{"compound": "3R-CaSi2", "space_group": "R-3m", "method": "optB86b-vdW", "formation energy [eV per atom]": -0.4, "expt.": "CaSi2 (6-layer polytype, R-3m): formation enthalpy = -113.4 kJ/mol (powder, 298 K, Knudsen effusion mass spectrometry and microbalance)"}
{"compound": "monoclinic AuAg2Sn4", "space_group": "C2/m", "method": "SCAN", "remark": "doubtful: it includes the strain energy of another functional's geometry", "formation energy [eV per atom]": 0.0}
{"compound": "hexagonal ScIr3B4", "space_group": "P63/m", "method": "r²SCAN", "vibrational free energy (50 K) [meV/atom]": 65, "vibrational free energy (100 K) [meV/atom]": 63, "vibrational free energy (200 K) [meV/atom]": 53, "vibrational free energy (298 K) [meV/atom]": 35, "vibrational free energy (600 K) [meV/atom]": -55, "vibrational free energy (1000 K) [meV/atom]": -230}
{"compound": "monoclinic Ca4Au5Ga3", "space_group": "Cm", "method": "r²SCAN", "states at Fermi level with spin-orbit coupling [per eV per atom]": 0.40}